Simulation summary

Formula & Symmetry & System & Functional & Remark & Result & measured \\
\hline
ZnScGaO4 & No. 160 & - & r²SCAN & - & theoretical band-gap energy 2.9 eV & - \\
NaZnSb & No. 187 & - & PET-MAD-S 1.6 (machine-learned potential) & without LO-TO splitting & highest Γ-point phonon frequency 224 cm⁻¹ & - \\
Ir3Co & No. 187 & - & r²SCAN & - & cell parameter a 2.699 angstrom; unit-cell parameter c 8.595 angstrom & - \\
AlPSe & No. 12 & T = 300 K & r2SCAN+rVV10 & - & κ_lat (a axis) 2.5 W/(m·K); b-axis lattice thermal conductivity 26 W/(m·K); lattice thermal conductivity along the c axis 7.5 W/(m·K) & - \\
HfTi2S3Se3 & P3m1 & - & HSE06+D3(BJ) & - & theoretical smallest direct gap 0.841 eV & - \\
La2CoNi & R3m & - & r2SCAN+rVV10 & - & ρλ figure of merit along the worst transport axis 33.9 ×10⁻¹⁶ Ω m² & - \\
BaSrMgAl & F-43m & - & r²SCAN & - & imaginary part of the interband dielectric function at 0.5 eV 26; imaginary part of the interband dielectric function at 0.75 eV 40; imaginary part of the interband dielectric function at 1 eV 19; imaginary part of the interband dielectric function at 1.25 eV 18; imaginary part of the interband dielectric function at 1.5 eV 18; imaginary part of the interband dielectric function at 2 eV 20 & - \\
Sc2MnGa5 & No. 139 & - & r²SCAN & - & Mn NQCC (absolute value) 11.4 MHz; highest ν_NQR(Mn) 3.40 MHz & - \\
CeRhSn & No. 189 & - & r²SCAN & - & average volume per atom 22 Å3/atom & - \\
Hf2IrAu & No. 123 & - & r²SCAN & - & L* 76; a* value 4; b* coordinate in CIELAB colour space 23; C* value in CIELAB color space 24 & - \\
PrScSi & No. 139 & - & r²SCAN & - & C11 123 GPa; C12 47.0 GPa; C13 36.9 GPa; C33 145 GPa; C44 42.3 GPa; C66 69.4 GPa & - \\
TbCu4Au(1 1 1) surface & No. 216 & terminated by 3 Cu over Au and, on the other side, terminated by Tb over Cu & r²SCAN & - & mean E_surf 1.51 J/m^2; mean tensile surface stress averaged over in-plane directions 1.9 N/m & - \\
C16H30N2NiO10 & P-1 & - & r2SCAN+rVV10 & - & average N Bader charge -1.08 e; average H Bader charge 0.16 e; average Ni Bader charge 1.26 e; average C Bader charge 0.52 e; average O Bader charge -1.22 e & - \\
Ba2Ca2Sb2F & No. 139 & - & r2SCAN+rVV10 & - & D(E_F) 0.52 per eV per atom & - \\
HfSe2 & No. 166 & - & r2SCAN+rVV10 & - & C11 123 GPa; C12 24.8 GPa; C13 8.8 GPa; C33 33.9 GPa; C44 4.6 GPa; C14 -1.2 GPa & - \\
nickelaustinite CaNi(AsO4)(OH) & - & - & r2SCAN+U & - & Ni NQCC (absolute value) 38.3 MHz; highest ν_NQR(Ni) 19.2 MHz; electric field gradient V_zz at H 3.62 ×10²¹ V/m²; EFG asymmetry parameter η at the H site 0.01; H NQCC (absolute value) 0.250 MHz; highest ν_NQR(H) 0.188 MHz & - \\
HfNbS4 & No. 10 & - & r2SCAN+rVV10 & - & electric field gradient V_zz at Hf -8.50 ×10²¹ V/m²; EFG asymmetry parameter η at the Hf site 0.41; Hf NQCC (absolute value) 693 MHz; highest ν_NQR(Hf) 146 MHz; electric field gradient V_zz at Nb -5.02 ×10²¹ V/m²; EFG asymmetry parameter η at the Nb site 0.43 & - \\
RbCoMnSe3 & No. 11 & - & r²SCAN & - & Co NQCC (absolute value) 36.0 MHz; highest ν_NQR(Co) 7.21 MHz; electric field gradient V_zz at Mn -0.74 ×10²¹ V/m²; EFG asymmetry parameter η at the Mn site 0.84; Mn NQCC (absolute value) 5.92 MHz; highest ν_NQR(Mn) 1.61 MHz & - \\
CaLaMgSn & No. 216 & - & r²SCAN & metallic, and in good metals electrons carry most of the heat & Pugh's ductility index (B/G) 1.92; speed of longitudinal sound waves 3.88 km/s; transverse sound velocity 2.15 km/s; average sound velocity 2.40 km/s; Debye temperature θ_D 231 K; minimum phonon thermal conductivity 0.48 W/(m·K) & - \\
CuPS & No. 62 & - & r2SCAN+rVV10 & - & mean density of states in a window of roughly ±0.4 eV centred on E_F 0.079 states/eV per atom & - \\
Pt2SbAs & No. 156 & - & r²SCAN & - & L* 84; a* value -5; b* coordinate in CIELAB colour space 2; C* value in CIELAB color space 5 & - \\
CoNi2Zn3 & Cmmm & - & r²SCAN & - & C44 119 GPa; C55 123 GPa; C66 74.5 GPa & - \\
La2Si2O7 glass & - & silicon-site carbon (C_Si) & HSE & this method missed its lab check; a learned potential made the glass; only 2 of 6 sites gave a value & trap level σ over sites (vertical transition +1 → 0, energies from E_v) 0.45 eV & - \\
Sc2Pt3Ge2 & No. 55 & - & r²SCAN & - & ρλ figure of merit along the worst transport axis 78.4 ×10⁻¹⁶ Ω m² & - \\
CsKNaSb & No. 164 & - & GGA-PBEsol & doubtful & longitudinal sound velocity v_l (polycrystalline) 2.766 km/s; transverse elastic wave velocity in the polycrystal 1.641 km/s; θ_D^el 157.8 K & - \\
Rb3NpSb2Te6 & No. 12 & Mössbauer signal from 121Sb nuclei & r2SCAN+rVV10 & - & isomeric shift of Sb referred to InSb -7.24 mm/s; quadrupole coupling eQV_zz at the Sb site 1.01 mm/s; electric field gradient V_zz at Sb -2.30 ×10²¹ V/m²; EFG asymmetry parameter η at the Sb site 0.01 & - \\
Ba2NdAlO5 & No. 4 & - & r²SCAN & - & average Ba Bader charge 1.55 e; average Nd Bader charge 2.16 e; average Al Bader charge 2.54 e; average O Bader charge -1.56 e & - \\
CaGa4O7 & C2/c & - & SOGGA11 & doubtful: it includes the strain energy of another functional's geometry & formation energy -1.7 eV per atom & - \\
La6P5S & No. 12 & - & r2SCAN+rVV10 & - & lanthanum 5d density of states at the Fermi energy per eV per lanthanum atom 0.30; lanthanum 4f density of states at the Fermi energy per eV per lanthanum atom 0.035; phosphorus 3p density of states at the Fermi energy per eV per phosphorus atom 0.055; sulfur 3p density of states at the Fermi energy per eV per sulfur atom 0.030 & - \\
Y2Pd6Si & No. 166 & - & r²SCAN & - & yttrium 4d density of states at the Fermi energy per eV per yttrium atom 0.42; palladium 4d density of states at the Fermi energy per eV per palladium atom 0.12; silicon 3p density of states at the Fermi energy per eV per silicon atom 0.34 & - \\
orthorhombic SiS2 & - & - & r²SCAN & - & formation energy -0.8 eV per atom & formation enthalpy = -250 kJ/mol (298 K, thermochemical tables) \\
Li2V3Si3O10 & No. 15 & - & r2SCAN+U & - & volumetric mass density 3.50 g/cc; energy relative to competing phases 47 meV/atom & - \\